Computed values

- C17H10FN3O2 [#2]: rVV10 volume 9.7 Å³ per atom [experiment: volume 10.26 Å³/atom (293 K, diffraction)]
- Al2 Ru3 Si3 [#2], titanium dopant on an aluminum site (Ti_Al), 2i site, fractional coordinates 0.42, 0.67, 0.06, growth regime where this defect forms most readily: r2SCAN with HSE06 band edges (remark: further charges may be stable) formation energy with Fermi level at valence band top (charge +1) 0.99 eV, formation energy with Fermi level at valence band top (charge 0) 1.20 eV, formation energy with Fermi level at valence band top (charge -1) 1.90 eV
- HfTaN2 [Pbcm]: r2SCAN states at the Fermi level 0.28 per eV per atom
- H2 Mn1 O12 P4 [#14]: r2SCAN+U volume 11.8 Å³ per atom
- Pb2 Se4 Si1 [#14]: r2SCAN+rVV10 bulk over shear modulus 1.78, longitudinal sound speed 2.38 km/s, transverse sound speed 1.35 km/s, mean sound speed 1.50 km/s, Debye temperature 147 K, minimum lattice thermal conductivity 0.30 W/(m K)
- Ga2 V2 Zr1 [#139]: r2SCAN states at the Fermi level per eV per atom of its element (Zr 4d) 0.60, states at the Fermi level per eV per atom of its element (V 3d) 0.69, states at the Fermi level per eV per atom of its element (Ga 4s) 0.006, states at the Fermi level per eV per atom of its element (Ga 4p) 0.14
- C7H16AgN3O4 [#2]: r2SCAN+rVV10 calculated least direct gap 3.95 eV
- CaMgAl2Si2N6 [Pc], (100) surface: r2SCAN (remark: may be polar) surface energy 2.02 J/m²
- Nb1 Pt3 S3 Se5 [#156], +2.25% axial strain in the [0001] direction: LDA density of states within about 0.4 eV of the Fermi level 0.309 states/eV per atom
- K2 O2 Pt1 [#36]: r2SCAN nearest neighbours (Pt–O) 2.06 Å, nearest neighbours (K–O) 2.63 Å
- Ba2 O5 Te1 [#5]: r2SCAN highest polar longitudinal frequency 753 cm-1
- RhNiSi2 [P4mm]: SevenNet-l3i5 (machine-learned potential) (remark: doubtful: it relaxed to a cell whose proportions differ from the given one's by over 8%) volume 12.6 Å³ per atom
- Al3 Co3 Si1 [#166]: r2SCAN energy of the cheapest swap of two unlike atoms -0.01 eV
- C2 Si2 Ti3 V1 [#6]: r2SCAN formation energy -0.76 eV per atom
- B2 H8 Na1 Tl1 [#166]: r2SCAN nearest neighbours (B–H) 1.22 Å, nearest neighbours (Na–H) 2.39 Å, nearest neighbours (Tl–H) 2.84 Å
- antifluorite Na2Se: HSE06 calculated band gap 3.05 eV
- GaPSb (Sb content 68.75%)/Si0.09375Ge0.78125Sn0.125 heterojunction (substrate: In0.45Ga0.55As(110)): HSE06 + SOC (remark: this method failed a lab check: barrier for electrons) electron barrier from the first layer into the second -0.591 eV
- Mg1 Pt2 Sr2 [#71]: r2SCAN colour CIELAB (L*) 71, colour CIELAB (a*) 8, colour CIELAB (b*) 6, colour CIELAB (C*) 10
- Mn1 Pt4 Zn3 [#139]: r2SCAN shear modulus 72 GPa, Young's modulus 191 GPa
- melt-quenched amorphous Fe0.65B0.16P0.19: r2SCAN (remark: a learned potential made the glass; this method failed its lab check) vibrational thermal conductivity at 300 K 0.78 W/(m K)
- zinc blende AlAs, interstitial ruthenium diffusion, q=0, unpaired electrons: 2: HSE06 migration barrier (in all three dimensions) 1.45 eV
- β-K2SO4-type Tl2SeO4: r2SCAN hole Frohlich coupling 7.81, mean longitudinal polar phonon 23 meV
- Al1 Ga1 Mg1 Zr1 [#47]: r2SCAN interband ε2 (0.5 eV) 19, interband ε2 (0.75 eV) 19, interband ε2 (1 eV) 18, interband ε2 (1.25 eV) 16, interband ε2 (1.5 eV) 17, interband ε2 (2 eV) 20
- Ba4Ge5Si2 [P2/m]: r2SCAN mean Bader basin volume (Ba) 28.3 Å³, mean Bader basin volume (Ge) 29.3 Å³, mean Bader basin volume (Si) 25.5 Å³
- P-3m1 Ta2C(01-11) on F-43m ZnSe(110): r2SCAN+rVV10 shortest distance across 2.01 Å, interface dipole 0.619 eV
- Ag4 Al3 Sr2 Zn1 [#115]: r2SCAN formation energy -0.23 eV per atom
- VF5 [I4]: derived from HSE06, and from the study of self-trapping (r2SCAN+rVV10, with the carrier's self-interaction removed), with any spin-orbit correction calculated band gap, with any spin-orbit shift, less the depth of the self-trapped electron's level 3.80 eV
- Li1 Mo1 O2 [#166]: r2SCAN+U volume 10.2 Å³ per atom
- At5 Ce4 P1 [#12]: r2SCAN+rVV10 net magnetic moment 0.00 μB per atom
- Mo3 O12 Y2 [#113], europium dopant on an yttrium site (Eu_Y): r2SCAN with HSE06 band edges unpaired electrons (charge 0) 6, unpaired electrons (charge -1) 7
- Ti3GaCN [P-3m1]: r2SCAN plasma frequency 2.60 eV, rms Fermi velocity 2.74 ×10⁵ m/s, resistivity times mean free path 21.2 ×10⁻¹⁶ Ω m², lowest plasma frequency 1.44 eV, highest plasma frequency 3.01 eV, resistivity times mean free path along best axis 15.9 ×10⁻¹⁶ Ω m²
- As1 Fe1 Ti1 [#189]: r2SCAN volume 13.9 Å³ per atom